Crystal & Symmetry & Method & Remark & Result & measured \\
\hline
CsNiPdF$_5$ & No. 74 & r2SCAN+U & - & formation energy relative to the convex hull 0.0 meV/atom; theoretical density 5.07 g/cm3 & - \\
InGa3O6 & Cm & r2SCAN & - & formation energy relative to the convex hull 96 meV/atom; E$_{coh}$ 4.73 eV/atom; theoretical density 5.97 g/cm3 & - \\
Cs$_2$NpI$_2$Br$_4$ & No. 139 & r2SCAN+U & - & formation energy relative to the convex hull 4 meV/atom; theoretical density 4.68 g/cm3 & - \\
SrAlPuO$_6$ & No. 163 & r2SCAN & - & formation energy relative to the convex hull 110 meV/atom; E$_{coh}$ 5.68 eV/atom; theoretical density 5.99 g/cm3; ΔE$_f$ with SOC -2.899 eV/atom & - \\
Ag5PtCl12 & P-1 & r2SCAN+rVV10 & - & formation energy relative to the convex hull 12 meV/atom; E$_{coh}$ 2.73 eV/atom; theoretical density 4.70 g/cm3; ΔE$_f$ with SOC -0.638 eV/atom & - \\
BaCu$_2$SnSe$_3$S & No. 1 & r2SCAN+rVV10 & - & formation energy relative to the convex hull 35 meV/atom; E$_{coh}$ 4.01 eV/atom; theoretical density 5.27 g/cm3; ΔE$_f$ with SOC -0.862 eV/atom & - \\
Cs$_2$BaZnF$_6$ & No. 225 & r2SCAN & - & formation energy relative to the convex hull 38 meV/atom; E$_{coh}$ 4.22 eV/atom; theoretical density 5.01 g/cm3 & - \\
RbIBr$_2$ & No. 194 & r2SCAN+rVV10 & - & formation energy relative to the convex hull 106 meV/atom; E$_{coh}$ 2.30 eV/atom; theoretical density 2.96 g/cm3; ΔE$_f$ with SOC -0.984 eV/atom & RbIBr2 (phase not stated): density 3.84 g/cm³ \\
BaPbCdBr$_6$ & No. 163 & r2SCAN+rVV10 & - & formation energy relative to the convex hull 71 meV/atom; E$_{coh}$ 3.21 eV/atom; theoretical density 4.78 g/cm3; ΔE$_f$ with SOC -1.447 eV/atom & - \\
TlBa$_2$TaO$_6$ & No. 87 & r2SCAN & - & formation energy relative to the convex hull 0.0 meV/atom; E$_{coh}$ 5.79 eV/atom; theoretical density 8.40 g/cm3; ΔE$_f$ with SOC -2.666 eV/atom & - \\
SrLa$_2$Cu$_2$O$_6$ & No. 139 & r2SCAN+U & - & formation energy relative to the convex hull 9 meV/atom; theoretical density 6.62 g/cm3 & - \\
HgZn2Br6 & C2/c & r2SCAN+rVV10 & - & formation energy relative to the convex hull 24 meV/atom; E$_{coh}$ 2.28 eV/atom; theoretical density 5.05 g/cm3; ΔE$_f$ with SOC -0.828 eV/atom & - \\
Sb$_3$AsTe$_6$ & No. 11 & r2SCAN+rVV10 & - & formation energy relative to the convex hull 42 meV/atom; E$_{coh}$ 2.70 eV/atom; theoretical density 5.96 g/cm3; ΔE$_f$ with SOC -0.049 eV/atom & - \\
TlAgSO$_4$ & No. 173 & r2SCAN & - & formation energy relative to the convex hull 19 meV/atom; E$_{coh}$ 3.92 eV/atom; theoretical density 5.67 g/cm3; ΔE$_f$ with SOC -1.133 eV/atom & - \\
Tl2AgCo3F12 & R-3m & r2SCAN+U & - & formation energy relative to the convex hull 61 meV/atom; theoretical density 5.76 g/cm3; ΔE$_f$ with SOC -2.025 eV/atom & - \\
RbSbOSe & Cc & r2SCAN+rVV10 & - & formation energy relative to the convex hull 39 meV/atom; E$_{coh}$ 3.52 eV/atom; theoretical density 4.42 g/cm3; ΔE$_f$ with SOC -1.219 eV/atom & - \\
K3YAs2S8 & C2/c & r2SCAN+rVV10 & - & formation energy relative to the convex hull 0.0 meV/atom; E$_{coh}$ 3.78 eV/atom; theoretical density 2.72 g/cm3 & - \\
BaZn2O3 & Immm & r2SCAN & - & formation energy relative to the convex hull 23 meV/atom; E$_{coh}$ 4.28 eV/atom; theoretical density 6.59 g/cm3 & - \\
KLu(C2O4)2·4H2O & I41/a & r2SCAN+rVV10 & - & formation energy relative to the convex hull 31 meV/atom; E$_{coh}$ 4.95 eV/atom; theoretical density 2.79 g/cm3 & - \\
Tl$_3$La$_2$NdSe$_6$ & No. 12 & r2SCAN+rVV10 & 4f levels left out & formation energy relative to the convex hull 0.0 meV/atom; theoretical density 6.68 g/cm3; ΔE$_f$ with SOC -1.592 eV/atom & - \\
Zn3AsIBr2 & Pm & r2SCAN+rVV10 & - & formation energy relative to the convex hull 2 meV/atom; E$_{coh}$ 2.44 eV/atom; theoretical density 4.67 g/cm3; ΔE$_f$ with SOC -0.645 eV/atom & - \\
Bi$_2$O$_2$Se & No. 15 & r2SCAN+rVV10 & - & formation energy relative to the convex hull 127 meV/atom; E$_{coh}$ 3.69 eV/atom; theoretical density 8.93 g/cm3; ΔE$_f$ with SOC -0.830 eV/atom & Bi2O2Se (I4/mmm): formation enthalpy -438 kJ/mol (at 298 K, from decomposition pressures) \\
KBa$_2$NpO$_5$ & No. 71 & r2SCAN & - & formation energy relative to the convex hull 41 meV/atom; E$_{coh}$ 5.54 eV/atom; theoretical density 5.95 g/cm3; ΔE$_f$ with SOC -2.949 eV/atom & - \\
AgCrHfSe$_4$ & No. 74 & r2SCAN & - & formation energy relative to the convex hull 10 meV/atom; E$_{coh}$ 4.25 eV/atom; theoretical density 6.58 g/cm3; ΔE$_f$ with SOC -0.985 eV/atom & - \\
C$_{10}$H$_{16}$O$_4$ & No. 2 & r2SCAN+rVV10 & - & formation energy relative to the convex hull 154 meV/atom; E$_{coh}$ 4.55 eV/atom; theoretical density 1.50 g/cm3 & - \\
C$_6$H$_7$NO$_2$ & No. 2 & r2SCAN+rVV10 & - & formation energy relative to the convex hull 205 meV/atom; E$_{coh}$ 4.86 eV/atom; theoretical density 1.52 g/cm3 & - \\
AmS$_2$Br$_2$ & No. 12 & r2SCAN+rVV10 & - & formation energy relative to the convex hull 84 meV/atom; E$_{coh}$ 3.59 eV/atom; theoretical density 5.21 g/cm3; ΔE$_f$ with SOC -1.266 eV/atom & - \\
NiSn(PO$_4$)$_2$ & No. 11 & r2SCAN+U & - & formation energy relative to the convex hull 33 meV/atom; theoretical density 4.38 g/cm3; ΔE$_f$ with SOC -2.151 eV/atom & - \\
C4H14F2N2O10P2U2 & P-1 & r2SCAN+rVV10 & - & formation energy relative to the convex hull 126 meV/atom; E$_{coh}$ 4.84 eV/atom; theoretical density 3.77 g/cm3; ΔE$_f$ with SOC -1.441 eV/atom & - \\
PbMn2SnO8 & Cmmm & r2SCAN+U & - & formation energy relative to the convex hull 97 meV/atom; theoretical density 7.00 g/cm3; ΔE$_f$ with SOC -1.579 eV/atom & - \\
Gd5O4(TeO3)2Br3 & C2/m & r2SCAN & - & formation energy relative to the convex hull 0.0 meV/atom; E$_{coh}$ 5.62 eV/atom; theoretical density 6.65 g/cm3; ΔE$_f$ with SOC -2.759 eV/atom & - \\
Cu3B6O12·H2O & Fdd2 & r2SCAN & - & formation energy relative to the convex hull 23 meV/atom; E$_{coh}$ 5.71 eV/atom; theoretical density 4.10 g/cm3 & - \\